According to r2SCAN+rVV10, γ′-Cu₃Al(100)/cubic InSb(110) (remark: this method failed a lab check: work of separation) has a work of separation of 1.28 J/m².
At the r²SCAN level, BaRh₂GeP (space group I4mm) shows an electrons per atom (filled shells, Ge 4p) of 3.1, a band centre from the Fermi level (filled shells, Ge 4p) of -3.33 eV, an electrons per atom (filled shells, P 3p) of 3.8 and a band centre from the Fermi level (filled shells, P 3p) of -4.56 eV.
At the r²SCAN level, half-Heusler MnPtSn shows a mean interband ε2 from 800 to 2500 nm of 18.
At the r²SCAN level, the neutral aluminum vacancy (V_Al) in Fe₂Al₃Si (space group Fd3̄m) (aluminum-rich environment) (remark: ends as Fe on Al's site beside a vacancy of Fe) shows a unrelaxed formation energy of 1.74 eV and a change of net moment of 1.2 μB.
At the r²SCAN level, Co₂₁AuAl₁₇Te₂ (space group I4mm) shows a formation energy of -0.40 eV per atom.
At the r²SCAN level, Ti₆IrPt (space group Pm3̄) shows a unscreened plasma energy of free electrons of 3.22 eV, a lowest plasmon of 13.49 eV, a plasmonic quality −ε1/ε2 at 633 nm of 0.30, a sunlight absorbed by an opaque piece of 38 %, a daylight through a 10 nm film of 20 % and a mean interband ε2 from 800 to 2500 nm of 52.
According to r²SCAN, L21 Au₂HfIn (remark: with spin-orbit coupling) has an energy above competing phases of 79 meV/atom.
According to r2SCAN with HSE06 band edges, the hydrogen interstitial (Hᵢ) in AgCuO₂ (space group C2/m) (at the chemical potentials of the host's decomposition phases) has a formation energy with Fermi level in mid gap of 0.62 eV.
According to r²SCAN, the (112̄0) BaTlAs surface (space group P3m1) (slab thickness = 11.5 Å) has a surface electron affinity of 2.77 eV.
At the r²SCAN level, Y8NiAg2 (space group C2/m) shows a largest spin moment within a sphere of 0.55 μB.
According to r²SCAN, Zr₆RhS₂ (space group Pnnm) has a states at the Fermi level of 0.71 per eV per atom.
According to r2SCAN+rVV10, C₈O₄Se₂ (space group Pnnm) has a volume of 14.5 Å³ per atom. When it is measured, the volume is 15.39 Å³/atom (diffraction).
At the r2SCAN with HSE06 band edges level, the oxygen self-interstitial (Oᵢ) in triclinic CaGe₂O₅ (remark: further charges may be stable) shows a zero phonon line (hole capture at charge -1) of 2.77 eV and a classical barrier to nonradiative capture (hole capture at charge -1) of 0.04 eV.
According to r²SCAN, Sc₆Ge₂Se₃S (space group C2/m) has a field gradient Vzz (Ge) of -0.43 ×10²¹ V/m², a field gradient's asymmetry (Ge) of 0.12, a quadrupole coupling size (Ge) of 2.04 MHz, a highest NQR line (Ge) of 0.340 MHz, a field gradient Vzz (S) of -0.72 ×10²¹ V/m² and a field gradient's asymmetry (S) of 0.52.
At the HSE06 with independent particles level, Ag₂SnTe₂Se (space group Cmc2₁) shows an electronic permittivity by independent particles on HSE06's bands of 9.31 and an absorption coefficient at 248 nm on HSE06's bands of 73.98 per μm.
At the SevenNet-0 (machine-learned potential) level, L12 Ni₃Pd (space group Pm3̄m) shows a volume of 12.1 Å³ per atom.
According to revPBE, ScAlO3 perovskite (space group Pnma) has a formation energy of -3.05 eV per atom.
According to HSE, a cesium atom occupying a barium lattice site (Cs_Ba) (14-fold site) in Ba₅Bi₃ (space group P6₃/mcm) (site fraction 1/20) has a density of states within about 0.4 eV of the Fermi level of 0.303 states/eV per atom.
At the r2SCAN + spin-orbit coupling level, Na2CuP (space group Cmcm) (remark: The undoped crystal's own electrons and holes change the coefficient by 10 μV/K or more up to 10¹⁹ per cm³ at 900 K, and the second set's often at heavier doping and lower temperature too. Those values hang on the gap, and on giving electrons and holes the same relaxation time. r2SCAN usually makes a gap too narrow. HSE06 gives these bands a gap of 1.31 eV) shows a undoped carriers of each sign (600 K) of 1.9e+16 per cm³ and a undoped carriers of each sign (900 K) of 6.3e+17 per cm³.
According to r²SCAN, GaGeO₃ (space group P3̄1m) (-2.4% uniaxial deformation along [112̄0]) has a lowest optical phonon at the zone centre (negative if imaginary) of 144.6 cm⁻¹, a mean electronic relative permittivity of 3.694 and a long-wavelength refractive index (mean over directions) of 1.922.
At the r2SCAN+rVV10 and r2SCAN level, GeSbP (space group Pm) shows an elastic constant (C11) of 78.0 GPa, an elastic constant (C12) of 12.0 GPa, an elastic constant (C13) of 14.8 GPa, an elastic constant (C22) of 120 GPa, an elastic constant (C23) of 19.9 GPa and an elastic constant (C33) of 61.2 GPa.
At the r²SCAN level, ReAlGe (space group I4mm) shows a formation energy of -0.26 eV per atom.
According to r²SCAN, SrZrTeO₆ (space group P312) (remark: signs depend on the cell's orientation) has an ions' part of the Pockels coefficient (r22) of -2.05 pm/V and an ions' part of the Pockels coefficient (r41) of 0.74 pm/V.
According to r2SCAN+rVV10, Pb-ended PbTiO₃(100) covered by Ir(001) has a spacing of 2.39 Å.